DFT-r2SCAN predicts that monoclinic PaOF$_{3}$ [No. 15] has an atomic volume of 15 Å³ per atom.
DFT-PBE gives hexagonal Hf$_{3}$P$_{2}$S$_{3}$ [No. 189] (-3% (0001) biaxial strain) a mean density of states in a window of roughly ±0.2 eV centred on E$_{F}$ of 0.168 states/eV per atom, a strain-induced change in total energy of 38.60 meV/atom and a mean in-plane stress (negative in compression) of -10.95 GPa.
PET-OMat-S (machine-learned potential) predicts that trigonal BaMg$_{2}$Sb$_{2}$ [No. 164] has an atomic volume of 33 Å³ per atom. In experiments on it, the volume is 31.92 Å³/atom (diffraction).
r2SCAN+rVV10 predicts that orthorhombic TiO(OH)$_{2}$ [No. 44] has an atomic volume of 9 Å³ per atom.
PBE0 predicts that triclinic Ca$_{2}$H(BH$_{4}$)$_{3}$ [No. 1] has a bandgap calculated with the PBE0 hybrid functional of 6.19 eV.
r2SCAN+rVV10 predicts that monoclinic VO$_{2}$F [No. 9] has a magnetic moment of 0.0 μB per atom.
r2SCAN+D4 gives orthorhombic HgCdSbBr [No. 51] a mass density of 6.12 g cm⁻³ and a formation energy with respect to competing phases of 31 meV/atom.
r2SCAN+rVV10 gives trigonal Gd$_{2}$AsI$_{2}$ [No. 164] an atomic volume of 32 Å³ per atom.
DFT-r2SCAN gives γ''-NbNi$_{3}$ [No. 139] a magnetic moment of 0.0 μB per atom.
DFT-PBEsol gives cubic ZrIr$_{3}$ [No. 221] (at the lattice parameters of TiIr$_{3}$) a mean density of states in a window of roughly ±0.2 eV centred on E$_{F}$ of 0.598 states/eV per atom, a Fermi velocity averaged over the Fermi surface of 5.833 10⁵ m/s, a G$_{Hill}$ of 215.2 GPa, an aggregate Young's modulus Y (VRH) of 552.8 GPa, an elastic stiffness c11 of 609.2 GPa and an elastic stiffness c12 of 335.8 GPa.
r2SCAN+rVV10 gives monoclinic Mg(ClO$_{2}$)$_{2}$ [No. 11] an atomic volume of 15 Å³ per atom.
DFT-PBEsol predicts that hcp Re [P63/mmc] (at 2 GPa) (remark: without LO-TO splitting) has a highest Γ-point phonon frequency of 116 cm⁻¹.
LAK gives orthorhombic YScAl$_{2}$N$_{4}$ [No. 25] (-1.5% (100) biaxial strain) a hole conductivity effective mass (directional harmonic mean) of 0.497 m_0.
GW (G0W0@PBE) gives cubic LiBaF$_{3}$ [No. 221] (pressurized to 2 GPa) a theoretical minimum direct energy gap of 9.935 eV. Measurements on LiBaF3 (Pm-3m) at ambient pressure find an optical gap of 10.08 eV (single crystal, VUV absorption edge).
DFT-r2SCAN gives rhombohedral UHf$_{2}$ZrN$_{4}$ [No. 166] a mass density of 12.38 g cm⁻³, a formation energy with respect to competing phases of 22 meV/atom, a cohesive energy E$_{c}$ of 7.24 eV per atom and a density of states at the Fermi level of 0.37 per eV per atom.
DFT-r2SCAN predicts that trigonal Ta$_{2}$N [No. 164] has a hyperbolic window width ΔE of 0.00 eV, a chroma C* of 6, a L* value of 79, a CIELAB red–green component of 2, a b* color value (+ yellow, − blue) of 6 and a minimum plasma frequency over polarization directions of 5.72 eV.
DFT-PBEsol gives ZrSc2B6 [R-3m] an atomic volume of 10 Å³ per atom.
DFT (LDA) gives CuCl [F-43m] (on the lattice of CuBr) a hole conductivity effective mass (directional harmonic mean) of 0.576 m_0. When unstrained CuCl (F-43m) is measured, the hole mass is 2.01 m_e (from emission band temperature shift, exciton-electron collision emission).
PET-OMat-S+D3(BJ) (machine-learned potential) predicts that Ga4PAsSb2 [I-42m] has an atomic volume of 25 Å³ per atom.
DFT-r2SCAN gives TiV2MoC4 [P3m1] a shear modulus μ of 200 GPa and a modulus of elasticity of 495 GPa.
DFT-PBEsol predicts that B2 ScAg [Pm-3m] has a bulk modulus B$_{0}$ of 92 GPa.
r2SCAN, harmonic predicts that rhombohedral SrNb$_{2}$O$_{3}$(PO$_{4}$)$_{2}$ [No. 155] has a r2SCAN-calculated lowest optical vibrational frequency at Γ (minus sign for imaginary modes) of -7 cm⁻¹, a r2SCAN wavenumber of the highest optical mode at Γ excluding the non-analytical term of 1200 cm⁻¹, a min. cell-doubling phonon freq. (r2SCAN, imaginary as negative) of 33 cm⁻¹ and a max. phonon freq. (r2SCAN) of 1215 cm⁻¹.
r2SCAN+rVV10 predicts that tetragonal Rb$_{3}$MoOCl$_{4}$ [No. 123] has an atomic volume of 24 Å³ per atom.
DFT-r2SCAN predicts that HfSb2 [I4/mcm] has an atomic volume of 24 Å³ per atom. Measurements on HfSb2 (Pnnm) find a volume of 24.00 Å³/atom (diffraction).
DFT-r2SCAN gives hexagonal KSn$_{2}$P$_{2}$ [No. 194] a magnetic moment of 0.0 μB per atom.
DFT-r2SCAN predicts that tetragonal SrPbF$_{4}$ [No. 123] has a magnetic moment of 0.0 μB per atom.
DFT-r2SCAN gives rock-salt SrTe a mass density of 4.74 g cm⁻³, a formation energy with respect to competing phases of -338 meV/atom and a cohesive energy E$_{c}$ of 4.07 eV per atom. In the lab, it shows a density of 4.83 g/cm³ (rock-salt) and a cohesive energy of 165 kcal/mol.
DFT-r2SCAN predicts that tetragonal Ca$_{2}$Mg$_{2}$Hg [No. 139] has a flat-surface absorptance averaged over the solar spectrum of 20 %, a plasmonic quality factor −ε$_{1}$/ε$_{2}$ at 532 nm of 2.43, an optical reflectance for 532 nm light of 80 %, a visible light transmittance of a film 10 nm thick of 51 % and a polarization contrast in reflectance at 532 nm of 22 points.
r2SCAN+rVV10 predicts that orthorhombic LiSrPo$_{3}$ [No. 63] has a magnetic moment of 0.0 μB per atom.
DFT-r2SCAN predicts that Si4BC5 [I-4] has a mass density of 3.16 g cm⁻³, a cohesive energy E$_{c}$ of 6.36 eV per atom and a density of states at the Fermi level of 0.231 per eV per atom.
DFT-PBEsol predicts that alpha-LiAlO$_{2}$ (+0.8% (11$\bar{2}$0) biaxial strain) has an atomic volume of 8 Å³ per atom. Measurements on unstrained LiAlO2 (P41212) find a volume of 10.43 Å³/atom (345 K, diffraction).
HSE06+D3 gives cubic Ga$_{2}$SiF$_{6}$ [No. 225] a formation energy from the elements of -2.6 eV per atom.